cementite-type Pd₃P by DFT-PBE -> cell volume per atom 14.9 Å3/atom; vs expt.: volume 14.35 Å³/atom (diffraction)
AlZnYbH (space group P4/nmm) by DFT-r2SCAN -> density 7.24 g/cc, ΔE vs. competing phases 50 meV atom⁻¹, atomisation energy per atom 2.82 eV per atom, density of states at the Fermi energy 0.55 per eV per atom
CoLiGeO₄ (space group Imma) by r2SCAN+U -> density 5.16 g/cc, ΔE vs. competing phases -53 meV atom⁻¹
TiHfN₂Cl₂ (space group P2₁/m) by DFT-r2SCAN -> r2SCAN electronic dielectric constant 5.81
CuCN (space group P6₃mc) by DFT-HSE06 -> computed E_g^dir 2.85 eV, density 3.95 g/cc; vs expt.: CuCN (monoclinic): density 2.9 g/cm³
ScHgRbTe₃ (space group Cmcm) by DFT-r2SCAN (remark: without LO-TO splitting) -> top zone-centre optical mode 216 cm⁻¹
NpSe₂ (space group Cmcm) by r2SCAN+rVV10 -> density 8.71 g/cc, atomisation energy per atom 5.08 eV per atom, density of states at the Fermi energy 0.57 per eV per atom
La₂SrON₂ (space group P3m1) by G0W0@r2SCAN -> G0W0-corrected r2SCAN minimum direct band gap 2.36 eV, G₀W₀/r²SCAN gap difference E_g(direct) − E_g(fundamental) 0.00 eV
cubic perovskite ZnAgF₃ by DFT-HSE06 -> computed E_g 3.79 eV
rock salt CaO (space group Fm3̄m) by DFT-PBE -> compression modulus 106 GPa; vs expt.: bulk modulus 110 GPa (rocksalt (B1), approximate value)
AlO₂H₂F (space group P1̄) by rev-vdW-DF2 -> density 2.56 g/cc, ΔE vs. competing phases 9 meV atom⁻¹; vs expt.: AlO2H2F (zharchikhite, P21/c): density 2.81 g/cm³ (single crystal, measured specific gravity)
ThFe2P2 (space group I4/mmm) by DFT-r2SCAN -> largest atomic magnetic moment 0.90 μB, magnetization 0.00 T, unsigned degree of spin polarisation at E_F 0.0 %, energetic preference for ferromagnetism over the lowest-lying alternative ordering -154 meV per magnetic atom
MoAg2 (space group Immm) by DFT-PBEsol -> compression modulus 167 GPa
HfZrC2 (space group R-3m) by DFT-PBEsol -> ΔE_f -0.97 eV per atom
6H-PbI₂ by DD-r2SCANH with spin-orbit coupling -> computed E_g 2.54 eV; vs expt.: PbI2 (P-3m1): band gap 2.4 eV (approximate)
FeNi₂Se₄ (space group I4̄2m) by DFT-r2SCAN -> ΔE_f -0.26 eV per atom
CoTlIO₆ (space group P312) by r2SCAN+U -> computed E_g 0.00 eV
Zr2PdH2 (space group I4/mmm) by anisotropic Eliashberg theory in PBEsol -> T_c (aniso. Eliashberg) 2.5 K
In2O3: In2O3 with 1 N and 2 H added, in charge state −1, structure 012824 by PBEsol -> energy change from the start -4.04 eV
CuV₄AsN₂ (space group P6̄m2) by DFT-PBE -> density 6.63 g/cc, ΔE vs. competing phases 169 meV atom⁻¹, atomisation energy per atom 5.44 eV per atom, density of states at the Fermi energy 0.75 per eV per atom
K3Au3Bi2 (space group R-3m) by DD-r2SCANH with spin-orbit coupling -> computed E_g 0.85 eV
Ruddlesden-Popper SnBa₂O₄ by GLLB-SC -> effective mass of electrons 0.46 m_e
GaPdHf (space group P6̄2c) by DFT-r2SCAN -> cell volume per atom 17.0 Å3/atom; vs expt.: volume 16.99 Å³/atom (293 K, diffraction)
LuVSe4 (space group I41/amd) by DFT-PBE (remark: doubtful: the gap is so narrow that the bands may be inverted) -> effective mass of electrons 0.48 m_e
InSbSi₂Se₆ (space group R3) by rev-vdW-DF2 -> ΔE_f -0.40 eV per atom
ZnCdSe₂ (space group P4̄m2) by PET-MAD-S 1.6 (machine-learned potential) -> lowest zone-centre optic mode frequency (negative when imaginary) 55.61 cm⁻¹
WHfSi (space group I4mm) by revPBE -> ΔE_f -0.20 eV per atom
Nb2VN5 (space group Cmcm) by DFT-r2SCAN -> cell volume per atom 12.1 Å3/atom
KNbO3 (space group P63/mmc) by DFT-r2SCAN -> net spin moment 0.00 μB per atom
CaSrSiO₄ (space group Pnma) by DFT-r2SCAN -> density 3.58 g/cc, atomisation energy per atom 6.10 eV per atom; vs expt.: CaSrSiO4 (α'L, Pna21): density 3.946 g/cm³ (X-ray density)
CeB₂C₂ (space group P4/mbm) by r2SCAN+rVV10 -> cell volume per atom 10.9 Å3/atom; vs expt.: volume 11.22 Å³/atom (diffraction)
RhHfGe (space group F4̄3m) by DFT-r2SCAN -> density 10.48 g/cc, ΔE vs. competing phases 173 meV atom⁻¹, atomisation energy per atom 5.99 eV per atom, density of states at the Fermi energy 1.21 per eV per atom